DFT results

r²SCAN+U+rVV10 fit to orders gives tetragonal Cl6 Mn1 Ni1 Rb2 in P4/mmm a magnon bandwidth W from a fit to the energies of magnetic configurations of 107 meV, a Curie-Weiss temperature from energy mapping of -265 K and a spin-wave velocity v$_{sw}$ from exchange constants fitted to different magnetic orders of 13.3 km/s. GGA-PBEsol gives PtCu3 in Pm-3m (-0.75% biaxial strain in the (111) plane) a lowest q = 0 optical phonon frequency ν$_{opt}$ (minus sign if imaginary) of 143.8 cm⁻¹. r²SCAN+rVV10 predicts that Na3YBr6 in R-3 has a formation enthalpy of -1.9 eV/atom. r²SCAN predicts that SrIrGe3 in I4mm has a calculated energy band gap of 0.0 eV. r²SCAN gives orthorhombic O6 Pt1 Rh2 Sr1 in Cmcm a magnetization M of 0.0 μ_B/atom. r²SCAN+U predicts that orthorhombic Co1 O6 Pb2 Ta1 in Imm2 has a volume of 13 A^3/atom. GGA-PBEsol predicts that Mo3Sb4Te2S6 in P-6m2 (wavelength: 633, thickness: 10) has a lowest principal plasma energy of 0.32 eV, an intermediate-to-maximum principal plasma frequency ratio of 1, a reflectance at 633 nm of 45 %, a localised surface plasmon Q factor (−ε$_1$/ε$_2$) for 633 nm light of 0.00, a lightness L* of 77 and an a* (redness/greenness) of -2. r²SCAN gives tetragonal Cr1 S3 Sr2 in P4/nmm a mass density of 3.62 g cm⁻³, a decomposition energy ΔE$_d$ (compound minus competing phases) of 95 meV atom⁻¹ and an E$_{coh}$ per atom of 4.50 eV/atom. GGA-PBEsol predicts that tetragonal In1 N2 Sc1 in I$\bar{4}$2d has a volume of 15 A^3/atom. GGA-PBEsol gives fluorite-type AuIn$_2$ (under 8 GPa pressure) a lattice parameter along the a axis of 6.346 angstrom, a mass density of 11.09 g cm⁻³, a mean distance to the closest neighbouring atom of 2.748 angstrom, a shortest center-to-vertex distance in the In coordination polyhedron of 2.748 angstrom, a first-shell In bond distance (max.) of 2.748 angstrom and a (V − V$_0$)/V$_0$ of -8.383 %. When AuIn2 (Fm-3m) at ambient pressure is measured, the density is 10.3 g/cm³. When AuIn2 (fluorite type, Fm-3m) at ambient pressure is measured, a = 6.515 Å. GGA-PBEsol gives a rhombohedral Pb4 Se4 Sn1 Te1(11$\bar{2}$0) slab in R3m (film thickness 4.3 Å) a calculated energy band gap of 1.3 eV. Experiment gives bulk Pb4 Se4 Sn1 Te1 (alloy, Fm-3m) a band gap of 0.14 eV (300 K, handbook value). r²SCAN predicts that tetragonal Ba3 Cu1 N4 Ta1 in P4/nmm has a magnetization M of 0.0 μ_B/atom.